DFT results

Within r²SCAN+rVV10, Nb₂VS₆ (space group No. 12) is found to have an atomic volume of 19.9 Å³/atom.

FeCo2In3Ga (space group C2/m) was studied in HISS (remark: doubtful), where its atomic volume equals 18.3 Å³/atom.

When BaIn2O4 (P21/c) is measured, the volume is 14.68 Å³/atom (diffraction). Within r²SCAN+D3(BJ)-ATM, BaIn₂O₄ (space group No. 141) is found to have an atomic volume of 16.0 Å³/atom.

Within r2SCAN, Hf2ZrNi4Si4 (space group Immm) is found to have an atomic volume of 13.9 Å³/atom.

InSn₂ (space group No. 139) was studied in PBEsol, where its atomic volume equals 26.2 Å³/atom.

CsKSnF₆ (space group No. 149) was studied in PBEsol, where its atomic volume equals 22.5 Å³/atom.

Within HSE06, Be4SeO7 (space group R3) is found to have an atomic volume of 8.5 Å³/atom.

B4PAsSb2 (space group Amm2) (-1.5% biaxial strain in the (010) plane) was studied in PBEsol, where its atomic volume equals 14.7 Å³/atom.

Tl₂ReBr₆ (space group No. 225) was studied in r²SCAN+rVV10, where its atomic volume equals 29.8 Å³/atom.

Within r2SCAN, Zr₂TaAl₂ (space group No. 127) is found to have an atomic volume of 19.4 Å³/atom.

Within r2SCAN, Hf₃Nb₂Ge₃ (space group No. 193) is found to have an atomic volume of 18.1 Å³/atom.

K₃ScSb₂ (space group No. 72) was studied in r²SCAN+rVV10, where its atomic volume equals 39.2 Å³/atom.

Within r²SCAN+rVV10, Hf₂GaSb (space group No. 4) is found to have an atomic volume of 20.5 Å³/atom.

La₅SbBi₄ (space group No. 87) was studied in MACE-MPA-0 (machine-learned potential), where its atomic volume equals 36.8 Å³/atom.

Within r2SCAN, BaGaAsF (space group P4/nmm) is found to have an atomic volume of 22.5 Å³/atom.

Within HSE06, ScInHfO5 (space group Pnma) is found to have an atomic volume of 12.5 Å³/atom.